## ScMg2Ru (Immm)
r2SCAN results
states at the Fermi level per eV per atom of its element (Sc 3d): 0.43
states at the Fermi level per eV per atom of its element (Ru 4d): 0.20

## LiCaWF8 (I-4)
r2SCAN+U results
sizes of spin moments (with spin-orbit coupling, W): 0.50 μB
net spin moment (with spin-orbit coupling): 0.99 μB per formula unit

## cubic Laves phase LaPt2
r2SCAN results
volume: 19.9 Å³ per atom
lab value: volume = 19.63 Å³/atom (diffraction)

## orthorhombic Li3InTe3 (Cmc21)
r2SCAN+rVV10 results
volume: 28.4 Å³ per atom

## inverse spinel magnesium gallate (Imma), gallium vacancy, Wyckoff position 4a at (0, 0, 0), chemical potentials most favourable to the defect
r2SCAN with HSE06 band edges results
formation energy with Fermi level in mid gap: 4.72 eV

## tetragonal Sr2PdCu4Ge3 (P-4m2)
r2SCAN results
absorption of a small sphere in water (400 to 700 nm): 27 μm²/μm³
absorption of a small sphere in water (700 to 1350 nm): 6.8 μm²/μm³

## hexagonal elpasolite Cs2NaAlF6 (R-3m), T = 300 K
r2SCAN results
median free path (heat carriers): 24 nm
median speed (heat carriers): 2.0 km/s
median lifetime (heat carriers): 11 ps

## monoclinic ordered ZnSnSb0.5As1.5 (C2)
GW (G0W0 from HSE06) results
computed least direct gap: 0.62 eV
quasiparticle weight at valence top: 0.76
quasiparticle weight at conduction bottom: 0.77
computed band gap with spin-orbit coupling: 0.52 eV
computed least direct gap with spin-orbit coupling: 0.52 eV

## cubic YMgIr4 (F-43m)
r2SCAN results
states at Fermi level with spin-orbit coupling: 0.99 per eV per atom
cohesive energy with spin-orbit coupling: 5.82 eV/atom

## Hf2Rh5GaB2 (P4/mbm)
r2SCAN results
interband ε2 (3 eV): 15
interband ε2 (5 eV): 13

## hexagonal BaAuSb (P63/mmc)
r2SCAN + SOC results
remark: The undoped crystal's own electrons and holes change the coefficient by 10 μV/K or more up to 10²⁰ per cm³ at 300 K, up to 10²⁰ at 600 K and up to 10²⁰ at 900 K, and the second set's often at heavier doping and lower temperature too. Those values, of which some even have their sign reversed, hang on the overlap, and on giving electrons and holes the same relaxation time. r2SCAN can close a real gap
undoped Seebeck coefficient (300 K): 16 μV/K
undoped Seebeck coefficient (600 K): -7 μV/K
undoped Seebeck coefficient (900 K): -21 μV/K

## monoclinic Ca2AlSbO6 (P21/c), electrons as charge carriers
r2SCAN + SOC results
Seebeck coefficient at 600 K (doping 1e+18 per cm³): -501 μV/K
Seebeck coefficient at 600 K (doping 1e+19 per cm³): -305 μV/K
Seebeck coefficient at 600 K (doping 1e+20 per cm³): -130 μV/K

## monoclinic Cs2Li2CdF6 (C2/m)
r2SCAN results
nearest neighbours (Li–F): 1.77 Å
nearest neighbours (Cd–F): 2.24 Å
nearest neighbours (Cs–F): 3.09 Å

## tetragonal La2Co3IrP4 (P-4m2)
r2SCAN results
resistivity times mean free path along worst axis: 41.8 ×10⁻¹⁶ Ω m²

## InPbBi (Cm)
r2SCAN results
elastic Debye temperature: 128.5 K

## tetragonal MnRh2Pt (P4/mmm)
r2SCAN results
unscreened plasma energy of free electrons: 4.90 eV
lowest plasmon: 22.15 eV
plasmonic quality −ε1/ε2 at 633 nm: 0.61
sunlight absorbed by an opaque piece: 26 %
daylight through a 10 nm film: 17 %
mean interband ε2 from 800 to 2500 nm: 78